[r2SCAN] Hf4N (space group Pm-3m, cubic): Voigt-Reuss-Hill Poisson ratio ν_VRH = 0.264, longitudinal wave speed c_L in a polycrystal = 4.510 km/s, transverse acoustic velocity v_T in polycrystalline form = 2.556 km/s, Θ_D (elastic) = 322.4 K
[PBEsol] Fe6PtNi (space group Fm-3m, cubic): Voigt-Reuss-Hill Poisson ratio ν_VRH = 0.354
[PBEsol] SrPb3 (space group Pm-3m, cubic): Voigt-Reuss-Hill Poisson ratio ν_VRH = 0.261, longitudinal wave speed c_L in a polycrystal = 2.740 km/s, transverse acoustic velocity v_T in polycrystalline form = 1.557 km/s, Θ_D (elastic) = 165.5 K; vs experimental value: Debye temperature = 135 K (by heat capacity, on a polycrystal)
[r2SCAN] Sn3ZrO (space group Pm-3m, cubic): Voigt-Reuss-Hill Poisson ratio ν_VRH = 0.360, longitudinal wave speed c_L in a polycrystal = 4.185 km/s, transverse acoustic velocity v_T in polycrystalline form = 1.955 km/s, Θ_D (elastic) = 239.8 K
[PBEsol] alpha-aluminium fluoride (remark: doubtful: two programs disagree under PBEsol): Voigt-Reuss-Hill Poisson ratio ν_VRH = -0.007
[PBEsol] scheelite-type BaWO4 (space group I41/a), started as C2/c: Voigt-Reuss-Hill Poisson ratio ν_VRH = 0.324, longitudinal wave speed c_L in a polycrystal = 3.859 km/s, transverse acoustic velocity v_T in polycrystalline form = 1.971 km/s, Θ_D (elastic) = 258.5 K